First-principles data

We ran DFT (PBEsol) on AgZnPS<sub>4</sub> (space group I-4) (remark: without LO-TO splitting) and found that its highest optical phonon frequency at Γ is 526 cm^-1.
We ran r2SCAN meta-GGA on fluorite-type NbH2 (space group Fm-3m) and found that its D<sub>calc</sub> is 6.71 g cm⁻³, its E<sub>hull</sub> (compound itself excluded from the hull) is -134 meV per atom and its electronic DOS g(E<sub>F</sub>) is 0.31 per eV per atom.
We ran r2SCAN+rVV10 on Na-ordered P2-NaCo2O4 and found that its D<sub>calc</sub> is 4.63 g cm⁻³, its E<sub>hull</sub> (compound itself excluded from the hull) is -5 meV per atom, its energy of cohesion is 4.71 eV/atom and its electronic DOS g(E<sub>F</sub>) is 0.27 per eV per atom.
When K2HgSn (space group Cmcm) is calculated with r2SCAN with spin-orbit coupling, the E<sub>inv</sub> (r2SCAN, negative for inverted bands) is 0.37 eV.
When P<sub>5</sub>S (space group Imm2) is calculated with r2SCAN meta-GGA, the Debye-averaged speed of sound is 2.93 km s⁻¹, the highest acoustic velocity v<sub>max</sub> over all propagation directions is 7.75 km s⁻¹, the speed of the slowest acoustic mode in its slowest direction is 2.09 km s⁻¹, the longitudinal acoustic impedance of the polycrystalline aggregate is 9.7 MRayl and the Cahill minimum thermal conductivity κ<sub>min</sub> at 300 K is 0.64 W/m·K.
We ran PET-OMAD-S (machine-learned potential) on NiAs-type CoAs and found that its softest optical mode frequency at q = 0 (negative if unstable) is 154.3 cm^-1.
We ran r2SCAN, for one domain at 0 K on TiGeO<sub>4</sub> (space group I4<sub>1</sub>md) and found that its magnitude of the longitudinal piezoelectric coefficient d<sub>33</sub> along c is 0.9 pC/N.
When LaPt<sub>2</sub>Al<sub>3</sub> (space group P6/mmm) is calculated with DFT (PBE), the magnetization M is 0.00 μB per atom.
When orthorhombic Ca<sub>5</sub>Sb<sub>3</sub> is calculated with r2SCAN+rVV10, the theoretical band gap is 0.61 eV.
We ran r2SCAN meta-GGA on TlInS<sub>2</sub>-III and found that its volume per atom is 24.2 Å^3/atom. In experiments on TlInS2 (P63/mmc), the volume is 23.43 Å³/atom (diffraction).
We ran PET-OMAD-S (machine-learned potential) on AlB2-type HfB2 (space group P6/mmm) (at 10 GPa) and found that its G<sub>VRH</sub> is 229.5 GPa, its Hill Young's modulus E<sub>H</sub> is 533.6 GPa, its C11 is 602.4 GPa, its C12 is 68.29 GPa, its C13 is 158.7 GPa and its C33 is 407.8 GPa. Experimentally, HfB2 (P6/mmm) at ambient pressure has a Young's modulus of 500 GPa (298 K). Experimentally, HfB2 (hexagonal, P6/mmm) at ambient pressure has a shear modulus of 236 GPa (average shear modulus).
We ran optB86b-vdW on β-Ga<sub>2</sub>Se<sub>3</sub> (space group Cc) and found that its D<sub>calc</sub> is 5.00 g cm⁻³ and its E<sub>hull</sub> (compound itself excluded from the hull) is -20 meV per atom.
When GaO (space group P6<sub>3</sub>/mmc) is calculated with HSE06 hybrid DFT, the theoretical band gap is 2.18 eV.
We ran DFT (PBEsol) on Ga<sub>2</sub>InP<sub>3</sub> (space group P3m1) and found that its softest optical mode frequency at q = 0 (negative if unstable) is 56.33 cm^-1, its average lattice thermal conductivity at 300 K is 36.97 W/m·K, its lattice thermal conductivity perpendicular to the c axis at 300 K is 40.35 W/m·K, its c-axis κ<sub>lat</sub> at 300 K is 30.20 W/m·K and its average lattice thermal conductivity of the isotopically pure crystal at 300 K is 38.41 W/m·K.
When Tl<sub>2</sub>SiTe<sub>3</sub> (space group P-1) is calculated with r2SCAN+rVV10, the magnetization M is 0.00 μB per atom.
When WRe<sub>2</sub>B (space group Cmcm) is calculated with r2SCAN meta-GGA, the volume per atom is 12.6 Å^3/atom.
We ran DFT (PBE) on K<sub>2</sub>PtBr<sub>4</sub> (space group P4/mmm) and found that its D<sub>calc</sub> is 3.91 g cm⁻³, its E<sub>hull</sub> (compound itself excluded from the hull) is 5 meV per atom and its energy of cohesion is 2.97 eV/atom.
We ran r2SCAN+D4 on Bi<sub>11</sub>Sb (space group P3m1) and found that its heat of formation is 0.00 eV/atom.
We ran r2SCAN+rVV10 on AlSiSe (space group R-3m) and found that its E<sub>hull</sub> (compound itself excluded from the hull) is -18 meV per atom.
We ran PET-OMAD-S (machine-learned potential) on Ca<sub>3</sub>NSb (space group Pm-3m) and found that its B<sub>0</sub> is 60 GPa.
When wurtzite GaN (space group P63mc) (+0.8% biaxial strain in the (11-20) plane) is calculated with HSE06@PBE, the theoretical band gap is 3.04 eV. In experiments on unstrained GaN (P63mc), the band gap is 3.39 eV (300 K).
We ran r2SCAN meta-GGA on CTiO<sub>4</sub> (space group F-43m) (remark: doubtful) and found that its direction-averaged hole mass m<sub>h</sub> (harmonic mean) is 1.576 m0.
When Ba<sub>6</sub>Ta<sub>2</sub>O<sub>11</sub> (space group Cm) is calculated with r2SCAN meta-GGA, the volume per atom is 18.0 Å^3/atom.
When layered LiRhO2 (space group R-3m) (temperature: 300, grain: 20) is calculated with Boltzmann equation in r2SCAN, the average lattice thermal conductivity at 300 K from the Boltzmann transport equation with r2SCAN is 6.36 W/m·K, the smallest eigenvalue of the κ<sub>L</sub> tensor at 300 K (r2SCAN-BTE) is 2.77 W/m·K, the lattice thermal conductivity anisotropy ratio κ<sub>max</sub>/κ<sub>min</sub> at 300 K (BTE, r2SCAN) is 2.94, the average relative linewidth ⟨Γ/ω⟩ at 300 K from the r2SCAN phonon Boltzmann equation is 6.2 %, the wave-like tunneling fraction of the lattice thermal conductivity at 300 K from the Boltzmann transport equation with r2SCAN is 5 % and the r2SCAN κ<sub>ph</sub> at 300 K for a crystallite size of 20 nm is 4.3 W/m·K.